First-principles data

r²SCAN with HSE06 band edges gives B-site Be in heidornite (Na2Ca3B5O8(SO4)2(OH)2Cl) (atomic position 4e: 0, 0.81, 0.25) (remark: further charges may be stable) a zero phonon line (electron capture at charge 0) of 4.94 eV, a relaxation energy (electron capture at charge 0) of 1.52 eV, a mean phonon energy (electron capture at charge 0) of 101 meV, a lower bound on the Huang Rhys factor (electron capture at charge 0) of 15.0, a classical barrier to nonradiative capture (electron capture at charge 0) of 1.92 eV and an emission peak if radiative (electron capture at charge 0) of 3.42 eV. r²SCAN predicts that La4RhAu (P4/mcc) has an electrons per atom (filled shells, La 5d) of 2.2, a band centre from the Fermi level (filled shells, La 5d) of -1.38 eV, an electrons per atom (filled shells, La 4f) of 0.1, a band centre from the Fermi level (filled shells, La 4f) of -1.50 eV, an electrons per atom (filled shells, Rh 4d) of 8.3 and a band centre from the Fermi level (filled shells, Rh 4d) of -2.52 eV. WC gives cubic HfTaNbIr (#216) a lowest optical phonon at the zone centre (negative if imaginary) of 143.7 cm⁻¹. r²SCAN gives orthorhombic NaLiY2F8 (#63) a formation energy of -4.02 eV/atom. HSE12s gives tetragonal Ca3CuN2O (#123) (uniaxial strain ∥ [001]: +2%) a volume of 15.0 Å³/atom. r²SCAN+D3(BJ)-ATM gives tetragonal BaSrLa4Cd2O10 (#97) (at the lattice parameters of BaSrLa4Zn2O10) a static dielectric constant of 88.7. r²SCAN gives orthorhombic Ni2CrSe4 (#74) a states at the Fermi level of 0.40 per eV per atom. r²SCAN predicts that a pair made of O-site N and Hf-site Ba in m-HfO2 (remark: the host may rearrange around Ba_Hf(0)) has a binding energy (positive if they attract) (Ba_Hf(0) + N_O(+2) → Ba_Hf–N_O(+2)) of 3.07 eV. MACE-MPA-0+D3(BJ) (machine-learned potential) predicts that monoclinic CsNaI2O6 (#6) (remark: without LO-TO splitting) has a highest zone-center phonon of 762 cm-1. r²SCAN predicts that La2YWO3N3 (P21) has a density of 7.47 g/cm³, an energy above competing phases of 70 meV/atom and a cohesive energy of 6.71 eV/atom. r²SCAN+U+rVV10 gives monoclinic FeBAs2O6 (#15) a rms displacement along one axis at 0 K (Fe) of 0.045 Å, a rms displacement along one axis at 0 K (B) of 0.055 Å, a rms displacement along one axis at 0 K (As) of 0.043 Å and a rms displacement along one axis at 0 K (O) of 0.060 Å. r²SCAN predicts that monoclinic CsRbAl2S4 (#5) (uniaxial strain ∥ [010]: -2%) has a lowest optical phonon at the zone centre (negative if imaginary) of 34.69 cm⁻¹, a mean electronic relative permittivity of 3.260 and a long-wavelength refractive index (mean over directions) of 1.806. r²SCAN+D3(BJ) predicts that rhombohedral PdCu2Li2 (#166) (at the lattice parameters of PdCu2Zn2) has a density of states within about 0.2 eV of the Fermi level of 0.247 states/eV per atom. r²SCAN and r²SCAN+rVV10 predicts that monoclinic MgZn2Te3 (#9) (remark: signs depend on the cell's orientation) has an ions' part of the Pockels coefficient (r33) of 0.06 pm/V, an ions' part of the Pockels coefficient (r11) of -0.07 pm/V, an ions' part of the Pockels coefficient (r62) of 0.07 pm/V, an ions' part of the Pockels coefficient (r21) of 0.01 pm/V, an ions' part of the Pockels coefficient (r42) of -0.06 pm/V and an ions' part of the Pockels coefficient (r23) of -0.02 pm/V. r²SCAN+rVV10 predicts that P42/mnm CoGa3(100) on I41/amd YSi2(001) has a work of separation of 2.54 J/m², a shortest distance across of 2.22 Å and a contact potential of -0.31 eV. Stillinger-Weber (force field) gives HgTe (F-43m) (-1.5% biaxial strain in the (001) plane) a lowest optical phonon at the zone centre (negative if imaginary) of 171.7 cm⁻¹. r²SCAN predicts that tetragonal Zr2CrIn (#123) has an interband ε2 (3 eV) of 22 and an interband ε2 (5 eV) of 11. r²SCAN predicts that MoAl4 (Cm) has a rms displacement at 298 K (Mo, a) of 0.054 Å, a rms displacement at 298 K (Mo, b) of 0.057 Å, a rms displacement at 298 K (Mo, c) of 0.056 Å, a rms displacement at 298 K (Al, a) of 0.084 Å, a rms displacement at 298 K (Al, b) of 0.083 Å and a rms displacement at 298 K (Al, c) of 0.088 Å. GGA-PBEsol gives trigonal AuSnCo6In4 (#156) a calculated band gap of 0.00 eV. r²SCAN gives gamma-Si3N4 (#227) (uniaxial strain ∥ [111]: +3%) a lowest optical phonon at the zone centre (negative if imaginary) of 303.3 cm⁻¹, a mean lattice thermal conductivity at 300 K of 86.70 W/(m K), a lattice thermal conductivity across the c axis at 300 K of 87.84 W/(m K), a lattice thermal conductivity along the c axis at 300 K of 84.42 W/(m K) and a mean lattice thermal conductivity at 300 K with a single isotope of each element of 88.75 W/(m K). As measured, unstrained Si3N4 (P63/m) has a thermal conductivity of 69 W/(m K) (in the basal plane, 300 K). As measured, unstrained Si3N4 (phase not stated) has a thermal conductivity of 0.19 W/(cm K) (300 K). As measured, unstrained Si3N4 (β, P63/m) has a thermal conductivity of 180 W/(m K) (along c, from thermal diffusivity). r²SCAN+rVV10 gives monoclinic Tl2Ag2ThTe4 (#12) a formation energy of -0.67 eV/atom. r²SCAN+rVV10 predicts that Rb2MnSiSe4 (Fddd) has a volume of 31.1 Å³/atom. r²SCAN gives Y5Al2As (I4/mcm) an electrons per atom (filled shells, As 4p) of 3.9 and a band centre from the Fermi level (filled shells, As 4p) of -3.26 eV. r²SCAN+rVV10 predicts that C2H6CsF2Ga (C2/c) has an electron mass (at 27° from the normal to the ab plane) of 0.49 m_e, an electron mass (along b) of 0.59 m_e and an electron mass (at 8° from [10−1]) of 0.62 m_e. r²SCAN gives triclinic MnRhVSe4 (#1) an electrons per atom (filled shells, Mn 3d) of 5.3, a band centre from the valence band top (filled shells, Mn 3d) of -3.36 eV, an electrons per atom (filled shells, Rh 4d) of 8.0, a band centre from the valence band top (filled shells, Rh 4d) of -2.89 eV, an electrons per atom (filled shells, V 3d) of 3.7 and a band centre from the valence band top (filled shells, V 3d) of -1.71 eV. r²SCAN+rVV10, against HSE06's band edges predicts that Zn-site In in trigonal Zn5Te4Se (#156) has a defect's donor level, below the conduction-band bottom of 0.35 eV, a defect's deepest level, from the nearer band edge of 0.35 eV, a peak of the defect's emission of 0.83 eV and a defect's classical barrier to capture of 0.52 eV. r²SCAN gives hexagonal Y3Rh9Sn3Ge2 (#189) a reflectance (450 nm) of 47 %, a reflectance (550 nm) of 52 %, a reflectance (633 nm) of 56 % and a reflectance (650 nm) of 56 %. r²SCAN+DMFT at 600 K with a fixed double counting gives D03 Fe3Al a magnetic ions' share of the states at the poorer edge of the gap by DMFT, taken as 0 if there is no gap or a wide band sets it of 0.00 % and a mean lasting moment of the Fe atoms by DMFT of 1.17 μB. r²SCAN predicts that Na3Gd(PO4)2 (P-1) has a magnetisation of 0.48 T. r²SCAN gives rhombohedral Ca4MnTa3N8 (#166) a quadrupole coupling size (Ta) of 1036 MHz and a highest NQR line (Ta) of 222 MHz. r²SCAN+rVV10 predicts that rhombohedral Ba2PCl (#166) has a field gradient Vzz (Cl) of -1.39 ×10²¹ V/m², a field gradient's asymmetry (Cl) of 0.00, a quadrupole coupling size (Cl) of 2.74 MHz and a highest NQR line (Cl) of 1.37 MHz. HSE06+SOC gives holes in the valence band of tetragonal MgHg2CdSe4 (#121) a highest power factor over relaxation time (300 K) of 7.1 ×10¹⁰ W/(m K² s), a highest power factor over relaxation time (600 K) of 25 ×10¹⁰ W/(m K² s) and a highest power factor over relaxation time (900 K) of 47 ×10¹⁰ W/(m K² s).